Simulation summary

Formula; Symmetry; Method; Molar heat capacity at constant volume at 50 K [J/(mol K)]; Molar heat capacity at constant volume at 100 K [J/(mol K)]; Molar heat capacity at constant volume at 200 K [J/(mol K)]; Molar heat capacity at constant volume at 298 K [J/(mol K)]; Molar heat capacity at constant volume at 600 K [J/(mol K)]; Molar heat capacity at constant volume at 1000 K [J/(mol K)]; observed
PbAlIO6; P312; r²SCAN; 31.5; 64.8; 123.3; 161.1; 204.3; 216.9; -
ZnNiGaO4; C2/c; r2SCAN+U; 12.6; 44.8; 99.4; 130.2; 161.0; 169.4; -
monoclinic Pd7Se2 (palladium selenide); P21/c, #14; r²SCAN; 98.1; 171.0; 208.8; 216.9; 222.3; 224.1; -
monoclinic BiAs3Se6; P21/m, #11; r2SCAN+rVV10; 110; 189; 231; 241; 247; 249; -
monoclinic CaPdSi (calcium palladium silicide); P21/c, #14; r²SCAN; 19.8; 44.1; 63.6; 69.3; 73.5; 74.4; -
alpha-PbO2-type magnesium fluoride (MgF2); -; r²SCAN; 4.8; 21.3; 48.0; 60.0; 70.5; 73.2; MgF2 (P42/mnm): heat capacity = 61.6 J/(mol K) (298 K)
Ga2S3; Cmc21; r2SCAN+rVV10; 27.0; 62.0; 98.5; 111.5; 121.0; 123.5; Ga2S3 (monoclinic ordered metal-deficient zinc blende, Cc): heat capacity = 112.6 J/(mol K) (powder, 298 K, Tian-Calvet and relaxation calorimetry)
Cu2CoCrO4; P-3m1; r2SCAN+U; 22.4; 54.4; 109.6; 144.0; 182.4; 192.8; -